Calculated properties

Task: estimate the vdW-DF2 result for monoclinic Cd2Sn3O8 in C2/m.
Answer: average volume per atom 15.4 Å³/atom

Q: What does r2SCAN+U give for tetragonal Li2CuF4 in P4122?
A: The average volume per atom is 10.2 Å³/atom.

Q: What does r2SCAN+rVV10 give for orthorhombic SiSe2 in Ibam?
A: The average volume per atom is 28.0 Å³/atom.
Experiment gives it a volume of 28.28 Å³/atom (diffraction).

Q: What does AM05 give for tetragonal CsAuI3 perovskite in I4/mmm?
A: The average volume per atom is 42.6 Å³/atom.
Measurements on CsAuI3 (I4/mmm) find a volume of 41.49 Å³/atom (297 K, diffraction).

Q: What does HISS give for trigonal SrRh2O6 in P-31m (remark: doubtful)?
A: The average volume per atom is 13.6 Å³/atom.

Task: estimate the r2SCAN+rVV10 result for PuSnAsO in R-3m.
Answer: average volume per atom 22.1 Å³/atom

Task: estimate the DFT-r2SCAN result for tetragonal Ga2Se3 (gallium(III) selenide) in I41md (+1.2% biaxial strain in the (001) plane).
Answer: average volume per atom 28.7 Å³/atom
As measured, unstrained Ga2Se3 (Cc) has a volume of 24.56 Å³/atom (diffraction).

Task: estimate the r2SCAN+SOC result for orthorhombic PbZrO3 (lead zirconate) in Amm2 (-0.75% uniaxial strain along [001]).
Answer: average volume per atom 14.6 Å³/atom
Experiment gives unstrained PbZrO3 (Amm2) a volume of 14.36 Å³/atom (diffraction).

Task: estimate the DFT-r2SCAN result for Li4GeRuO6 in C2.
Answer: average volume per atom 8.8 Å³/atom

Q: What does r2SCAN+rVV10 give for rhombohedral Au2BiSb3 in R-3?
A: The average volume per atom is 25.7 Å³/atom.

Task: estimate the DFT-r2SCAN result for La2Cu2O5 in Ima2.
Answer: average volume per atom 13.1 Å³/atom
Experiment gives La2Cu2O5 (Pbam) a volume of 12.52 Å³/atom (296 K, diffraction).

Q: What does DFT-r2SCAN give for D022 VPd3 in I4/mmm?
A: The average volume per atom is 14.5 Å³/atom.
As measured, VPd3 (I4/mmm) has a volume of 14.34 Å³/atom (diffraction).

Task: estimate the r2SCAN+rVV10 result for cubic PtAlSn in F-43m.
Answer: average volume per atom 19.4 Å³/atom

Q: What does DFT (LDA) give for trigonal Ta4Cr2C3 in P3m1?
A: The average volume per atom is 12.0 Å³/atom.

Q: What does DFT-PBEsol give for B2 rhodium aluminide in Pm-3m?
A: The average volume per atom is 13.1 Å³/atom.

Q: What does DFT-r2SCAN give for orthorhombic Cr5Si in Cmmm?
A: The average volume per atom is 12.3 Å³/atom.